- tetragonal BiOCl in P4/nmm, temperature: 300: Boltzmann equation in r2SCAN+rVV10 Tr(κ_L)/3 at room temperature from DFT (r2SCAN) and the Boltzmann transport equation 3.99 W/m-K, minimum over directions of the lattice thermal conductivity κ_l at room temperature from r2SCAN Boltzmann transport 1.40 W/m-K, lattice thermal conductivity anisotropy κ_max/κ_min at room temperature (dispersion-corrected r2SCAN) 3.8, mean phonon Γ/ω (r2SCAN+vdW, 300 K) 3.0 %, proportion of κ_L due to wave-like phonon tunnelling at room temperature (Boltzmann equation, r2SCAN) 4.00 % [experimental value: thermal conductivity = 1.2 W/(m K) (polycrystal, in the basal plane, 295 K)]